Simulation summary

tetragonal beryllium selenide (P4_2/mnm) by HSEsol → calculated band gap 3.6 eV; vs experimental value: BeSe (F-43m): band gap 4.0 eV
Na3AuTe2 (Ibam) by r²SCAN+rVV10 → formation energy -0.8 eV/atom
tetragonal Ba3 Br1 Ga1 S4 (I4/mcm) by r²SCAN+rVV10 → highest vibration at Γ, without the longitudinal shift 355 cm⁻¹, strongest Raman line between 120 and 400 cm⁻¹ 355 cm⁻¹, scattering efficiency of the strongest Raman line between 120 and 400 cm⁻¹ 209.8 10⁻⁹ per cm and steradian, scattering efficiency of all the Raman lines between 120 and 400 cm⁻¹, longitudinal ones aside 493.9 10⁻⁹ per cm and steradian, share of the strongest Raman line between 120 and 400 cm⁻¹ in the spectrum's area 38 %
γ-copper monoiodide by DFT (PBE) → volume 29 Å³/atom; vs experimental value: volume 29.08 Å³/atom (diffraction)
LiNb2O5 (Cc) by r2SCAN meta-GGA → formation energy -2.7 eV/atom
monoclinic disilver telluride by r²SCAN+rVV10 → energy above competing phases -47 meV/atom
orthorhombic bismuth oxysulphide (Pnnm) by HSE06 hybrid DFT → calculated band gap 1.6 eV
tetragonal N1 Ta1 V1 (P4/nmm) by DFT (PBEsol) → lowest optical phonon at the zone centre (negative if imaginary) 109.2 cm⁻¹, resistivity from phonons at 300 K (in the basal plane) 11.59 μΩ cm, resistivity from phonons at 300 K (along c) 38.77 μΩ cm, electron-phonon coupling constant λ 0.378, electrons' mean free path at 300 K 8.524 nm
tetragonal Li1 Na1 Rb2 Te2 (P-4m2) by r²SCAN+rVV10 → density 3.67 g/cm³, energy above competing phases 17 meV/atom, cohesive energy 2.78 eV/atom
rhombohedral Cl3 Mg1 Na1 (R-3) by DFT (PBEsol) (remark: without LO-TO splitting) → highest zone-center phonon frequency 310 cm-1
hexagonal Mg1 Mn6 Sn6 (P6/mmm) by DFT (PBEsol) → volume 17 Å³/atom
trigonal ordered Mg0.5Zn0.5O (P3m1) by DFT-LDA → formation energy -2.3 eV/atom
triclinic Ga1 Ge2 Si1 (P1) by optB86b-vdW → density of states within about 0.4 eV of the Fermi level 0.370 states/eV per atom
orthorhombic Sn1 Sr1 (Cmcm) by PBEsol with the coupling to phonons → Sommerfeld coefficient γ 2.63 mJ/(mol K²)
MgGa2SiN4 (Pmn21) by r²SCAN, averaged at 300 K → mean hole mass 1.21 mₑ
Hg2InNbF6 (P3) by r²SCAN+rVV10 → volume 18 Å³/atom